First-principles data

cubic MgIr8Ga7 (Pm-3m) / r2SCAN / formation energy -0.49 eV per atom
hexagonal CaZnSnP2 (P6_3mc) / r2SCAN+rVV10 / formation energy -0.69 eV per atom
rock-salt NaCl (Fm-3m) / PBEsol / formation energy -1.85 eV per atom [experimental value: formation enthalpy -411 kJ/mol, or -2.13 eV/atom (298 K, bomb calorimetry)]
orthorhombic C14H18N3OP (Cmc2_1) / r2SCAN+rVV10 / formation energy -0.17 eV per atom
triclinic Ca16LaZr15O48 (P-1) / r2SCAN0 / formation energy -3.58 eV per atom
rhombohedral ScHf2Fe9 (R-3m) / r2SCAN / formation energy -0.14 eV per atom
orthorhombic KCrS3 (Immm) / r2SCAN+rVV10 / formation energy -0.85 eV per atom
Ba2Ti6O11N2 (C2/m) / r2SCAN / formation energy -3.09 eV per atom
NiAs-type PtSn / PBEsol / formation energy -0.59 eV per atom [experimental value: formation enthalpy -117.2 kJ/mol (298 K, direct calorimetry)]
monoclinic KPaI6 (C2/m) / r2SCAN+rVV10 / formation energy -1.20 eV per atom
hexagonal HfZrNbN3 (P6_3mc) / LDA / formation energy -1.95 eV per atom
monoclinic K2TlInCl4 (P2/m) / r2SCAN+rVV10 / formation energy -1.66 eV per atom
monoclinic Cu2ZnI3Cl (Cm) / PBEsol / formation energy -0.54 eV per atom
tetragonal BeCu2SiSe4 (I-42m) / HSE06 / formation energy -0.53 eV per atom
monoclinic NaSmP2S6 (P2_1/c) / PBEsol / formation energy -0.96 eV per atom
rhombohedral LiNO3 (R-3c) / MACE-MPA-0 (a learned potential that was trained on PBE), at its own relaxed structure and not DFT's / formation energy -0.91 eV per atom [experimental value: formation enthalpy -115.47 kcal/mol (298 K)]
tetragonal Ni2ZnHgGa2 (P-4m2), m/n superlattice, m = 2, n = 2 / r2SCAN / formation energy -0.15 eV per atom
Ga2AlAsSb2 (I-4m2) / r2SCAN / formation energy 0.07 eV per atom
trigonal Zr3NbIn2C2 (P3m1) / AM05 (remark: doubtful: it includes the strain energy of another functional's geometry) / formation energy -0.69 eV per atom
orthorhombic Au2Al (Pnma) / r2SCAN / formation energy -0.32 eV per atom [experimental value: Au2Al (γ): formation enthalpy -0.3617 eV/atom]
trigonal La2Au6Sn (P-3m1) / r2SCAN / formation energy -0.69 eV per atom
orthorhombic Ta9As (Cmcm) / r2SCAN+rVV10 / formation energy -0.15 eV per atom
tetragonal Zr2TiNbN (P4/mmm) / r2SCAN / formation energy -0.78 eV per atom
orthorhombic Mg5Pd6In (Immm) / r2SCAN / formation energy -0.71 eV per atom
VRu3 (P63/mmc) / PBEsol / formation energy -0.11 eV per atom
hexagonal Pd5Cu3 (P6_3/mcm) / PBEsol / formation energy 0.06 eV per atom
hexagonal Ti2MoN4 (P6_3/mmc) / r2SCAN / formation energy -1.17 eV per atom
trigonal HfRh3Zn2 (P-3m1) / r2SCAN / formation energy -0.77 eV per atom
Rb3Pb2CeS6 (C2/m) / r2SCAN+rVV10 / formation energy -1.30 eV per atom
cubic Ti6PdSn (Pm-3) / LAK (remark: doubtful: it includes the strain energy of another functional's geometry) / formation energy -0.21 eV per atom
Sr3TaO6 (P21/c) / r2SCAN / formation energy -2.99 eV per atom
orthorhombic CaCo2Ga2 (Fddd) / MACE-MPA-0 (machine-learned potential) / formation energy -0.25 eV per atom